With r2SCAN meta-GGA, we obtain for trigonal CN2O2Pr2 (P-3m1, #164) (remark: without LO-TO splitting) a top zone-centre optical mode of 2101 1/cm. As measured, Mg4O9Ta2 (P-3c1) has a highest zone-centre phonon of 823 cm⁻¹ (powder, 84 K, Raman scattering). With SevenNet-l3i5 (machine-learned potential), we obtain for hexagonal Mg4O9Ta2 (P63/m, #176) (remark: without LO-TO splitting) a top zone-centre optical mode of 813 1/cm. With DFT (PBEsol), we obtain for tetragonal BaIn2O4 (I41/amd, #141) (remark: without LO-TO splitting) a top zone-centre optical mode of 579 1/cm. With DFT (PBEsol), we obtain for monoclinic GeH6Rb2Si (Pm, #6) (remark: without LO-TO splitting) a top zone-centre optical mode of 1863 1/cm.